| compound | space group | system | functional | remark | result | lab value |
|---|---|---|---|---|---|---|
| Hf2MoPt | Fm-3m, cubic | - | HSE06 | - | wavenumber of the lowest-lying optical phonon at the Brillouin zone centre (negative if imaginary) 132.1 cm-1 | - |
| W3Sn | Pm-3n, cubic | - | HSE06 | doubtful: it includes the strain energy of another functional's geometry | formation enthalpy 0.4 eV/atom | - |
| BaAlNbO5 | C2/c, monoclinic | Si atom occupying an Al lattice site (Si_Al), in the growth that favours it most | r2SCAN with HSE06 band edges | further charges may be stable | formation energy for E_F in the middle of the band gap -1.33 eV | - |
| Y3AlO6 | Cmc2_1, orthorhombic | - | r²SCAN | - | formation enthalpy -3.7 eV/atom | - |
| Cu2HgSiTe3S | Cm, monoclinic | - | r2SCAN + SOC | The undoped crystal's own electrons and holes change the coefficient by 10 μV/K or more up to 10¹⁸ per cm³ at 300 K, up to 10¹⁹ at 600 K and up to 10²⁰ at 900 K, and the second set's often at heavier doping and lower temperature too. Those values, of which some even have their sign reversed, hang on the gap, and on giving electrons and holes the same relaxation time. r2SCAN usually makes a gap too narrow. HSE06 gives these bands a gap of 0.70 eV | undoped Seebeck coefficient at room temperature in the density-of-states scattering model -248 μV K⁻¹; undoped Seebeck coefficient at 600 K in the density-of-states scattering model -174 μV K⁻¹; undoped Seebeck coefficient at 900 K in the density-of-states scattering model -141 μV K⁻¹ | - |
| Sm2Ru | Pnma, orthorhombic | - | r²SCAN | - | bulk modulus B 68 GPa | - |
| zinc sulfide | F-43m, cubic | temperature: 300 | Boltzmann equation in PET-MAD, on a structure that the potential relaxed and DFT didn't | - | average lattice thermal conductivity at room temperature from the Boltzmann transport equation with a machine-learned potential 44.33 W m⁻¹ K⁻¹; highest principal lattice thermal conductivity at room temperature from the Peierls–Boltzmann equation with a machine-learned force field 44.33 W m⁻¹ K⁻¹; κ_L along the lowest-κ direction at room temperature (MLIP, BTE) 44.33 W m⁻¹ K⁻¹; κ_L,max/κ_L,min at room temperature (MLIP, BTE) 1.00; mean phonon thermal conductivity κ_ph at room temperature for isotopically pure material (Boltzmann transport, machine-learned force field) 50.85 W m⁻¹ K⁻¹; MLIP-predicted mean relative line width of the phonon modes at room temperature from the Peierls-Boltzmann equation 1.84 % | thermal conductivity = 0.27 W/(cm K) (cubic, 300 K) |
| wurtzite-kesterite copper zinc silicon sulfide | - | +1.5% biaxial strain in the (001) plane, other dimensions held | r²SCAN | - | strain-induced change in total energy 5.049 meV atom⁻¹; mean in-plane normal stress in the tension-positive convention 2.909 GPa | - |
| Fe2AlGe | P4/mmm | Ru substituting for Fe, 1 in 16 | GGA-PBEsol | doubtful | net spin magnetic moment per cell 0.000 μB | - |
| cubic perovskite barium ruthenate | Pm-3m, cubic | - | r²SCAN | - | volume per atom 13 Å^3/atom | BaRuO3 (R-3m): volume = 13.78 Å³/atom (diffraction) |
| Na3BrI2 | Cc, monoclinic | P1 order with 56% unlike pairs | r²SCAN | doubtful: it includes the strain energy of another functional's geometry | ΔE vs. Imm2 order -0.590 meV atom⁻¹ | - |
| Si2BAs | I-42d, tetragonal | - | r2SCAN + SOC | The undoped crystal's own electrons and holes change the coefficient by 10 μV/K or more up to 10¹⁸ per cm³ at 300 K, up to 10¹⁹ at 600 K and up to 10²⁰ at 900 K, and the second set's often at heavier doping and lower temperature too. Those values hang on the gap, and on giving electrons and holes the same relaxation time. r2SCAN usually makes a gap too narrow. HSE06 gives these bands a gap of 0.58 eV | intrinsic a-axis thermopower at room temperature -176 μV K⁻¹; intrinsic a-axis thermopower at 600 K -96 μV K⁻¹; intrinsic a-axis thermopower at 900 K -60 μV K⁻¹; intrinsic c-axis thermopower at room temperature 485 μV K⁻¹; intrinsic c-axis thermopower at 600 K 343 μV K⁻¹; intrinsic c-axis thermopower at 900 K 298 μV K⁻¹ | - |